Calculated properties

[DFT-HSE06] HfNa2S6U2 in C2/m: calculated band gap = 0.45 eV
[DFT-HSE06] In2MoO6 in P42/mnm, F_O, Wyckoff 4f, x = 0.28, y = 0.28, z = 0 (remark: further charges may be stable): charge-state transition level (+/0) referenced to the VBM = 2.30 eV, charge-state transition level (+/0) under the CBM = 0.02 eV
[r2SCAN+rVV10] amorphous Nb2O5 (remark: a learned potential made the glass; the cells have voids): harmonic cV at 100 K = 0.204 J/g·K, harmonic cV at 150 K = 0.306 J/g·K, harmonic cV at 200 K = 0.384 J/g·K, harmonic cV at 250 K = 0.443 J/g·K, harmonic cV at 300 K = 0.487 J/g·K, harmonic cV at 400 K = 0.544 J/g·K
[the bands' velocities (r2SCAN, with PBEsol's spin-orbit correction)] Ta5Si3N in P63/mcm: Drude plasma frequency from r2SCAN, SOC-corrected where applicable = 3.51 eV
[r2SCAN+rVV10] C14H8Cl4K2O5 in C2/c: calculated Eg (direct) = 3.92 eV
[DFT-r2SCAN] ScIrPtAl in F-43m: absorption cross section per unit volume of a small sphere in water from 400 to 700 nm = 21 μm²/μm³, absorption cross section per unit volume of a small sphere in water from 700 to 1350 nm = 6.9 μm²/μm³
[DFT-r2SCAN] AuPd3Sr2 in R-3m: density of states at the Fermi level = 0.40 per eV per atom
[SevenNet-l3i5 (machine-learned potential)] Au2CuMo in P4mm: atomic volume = 16.0 Å³ per atom
[anisotropic Eliashberg theory in PBEsol] LaRhGa4Ge2 in P4/mmm: anisotropic Eliashberg Tc = 1.4 K
[DFT-r2SCAN] Cu2LaMg in R-3m: spectral extent of optical hyperbolicity = 0.00 eV, interband ε2 averaged over 800–2500 nm = 28
[DFT-r2SCAN] CdCl2Cs2O6V2 in Cm: shortest V–O distance = 1.62 Å, shortest Cd–O distance = 2.20 Å, shortest Cd–Cl distance = 2.63 Å, shortest Cs–O distance = 3.14 Å
[DFT-HSE06] MnTi3S8 in R-3m: calculated band gap = 0.40 eV
[DFT-r2SCAN] AuPd4Y in F-43m: density of states at the Fermi level = 0.50 per eV per atom
[r2SCAN+rVV10] Pm-3m YPt3(100) on Fm-3m Cu(100): ideal work of separation (W_sep) = 3.99 J/m², shortest nearest-neighbor distance across the interface = 2.53 Å, contact potential difference V_CPD = 0.767 eV
[DFT-r2SCAN] La2MgAg3Sn4 in P-4m2: ε2^inter(3 eV) = 15, ε2^inter(5 eV) = 6.0
[r2SCAN+U] C2CuMnO6 in C2/m: G = 23 GPa, elastic modulus = 61 GPa
[DFT-r2SCAN] O2Pr2S in P-3m1: magnitude of CQ(S) = 1.68 MHz, highest S NQR frequency = 0.840 MHz
[DFT-PBEsol] Ba2BiSbO6 in R-3, +0.5% biaxial strain in the (0001) plane: median optical transition energy E_med = 6.614 eV, strain energy = 0.438 meV/atom, average in-plane stress (tensile positive) = 1.096 GPa
[DFT-PBEsol] IrCu8 in I4/mmm, -1.5% uniaxial strain along [110] (remark: without LO-TO splitting): ω_max(Γ) = 249 1/cm
[r2SCAN+rVV10 with HSE06 band edges] LiCl (100)/MgTe (11-20) heterojunction: ΔEv (film relative to the substrate) = -3.40 eV, ΔEc (film relative to the substrate) = 1.38 eV
[r2SCAN+rVV10] C30H34O8 in P-1: heat of formation = -0.20 eV atom⁻¹
[DFT-r2SCAN] CaIn2 in P63/mmc: bulk modulus = 45 GPa
[DFT-HSE06] CaHgO2 in R-3m: calculated Eg (direct) = 4.25 eV, calculated SOC-corrected band gap = 3.74 eV, calculated spin-orbit-corrected direct band-gap energy = 4.18 eV
[DFT-PBEsol] Ni3Fe in I4/mmm (remark: doubtful: the average over energy may be far from the value at the Fermi level itself, and can even change the other way): average DOS within approximately ±0.2 eV of the Fermi level = 0.993 states/eV per atom
[DFT-r2SCAN] AsPd12Sn3 in P4/mmm: 4s orbital population per As atom (occupied states) = 1.7, centroid of the occupied As 4s PDOS (EF = 0) = -11.50 eV, 4p orbital population per As atom (occupied states) = 3.2, centroid of the occupied As 4p PDOS (EF = 0) = -5.03 eV
[DFT-HSE06] thortveitite (Sc2Si2O7) in C2/m: atomic volume = 11.5 Å³ per atom [observed: volume 11.47 Å³/atom (diffraction)]
[r2SCAN with HSE06 band edges] film of ScB2 on InAlAs2 (001) (remark: this method failed its lab check): Ec − EF at the interface = 0.47 eV, EF − Ev at the interface = 0.89 eV
[OFR2] Co3Pa in Pm-3m: largest atom-resolved magnetic moment = 0.66 Bohr magnetons, volume magnetization μ0M = 0.31 T, magnitude of the spin polarisation P at the Fermi energy = 68 %, E(lowest non-FM order) − E(FM) = 34 meV per magnetic atom
[DFT-r2SCAN] Al3CoGe2Zr3 in P-62m: bulk modulus = 130 GPa
[DFT-r2SCAN] Co5Ge3 in P63/mcm, (10-11) surface, film thickness 3.7 Å: nearest-neighbor distance averaged over all atoms = 2.339 Å, film thickness t from the outermost nuclear positions = 3.025 Å, shortest interatomic distance d_min = 2.287 Å
[DFT-r2SCAN] Ga7RhSr2 in P-4m2: heat of formation = -0.51 eV atom⁻¹
[DFT-r2SCAN] Pd8Sb3 in R-3c: unscreened Drude plasma frequency ħω_p = 2.48 eV, lowest of the three principal unscreened plasma energies = 2.36 eV, −ε1/ε2 at 633 nm = 0.31, solar absorptivity of the opaque material = 39 %, luminous transmittance T_lum for a 10 nm thin film = 28 %, spectral extent of optical hyperbolicity = 0.00 eV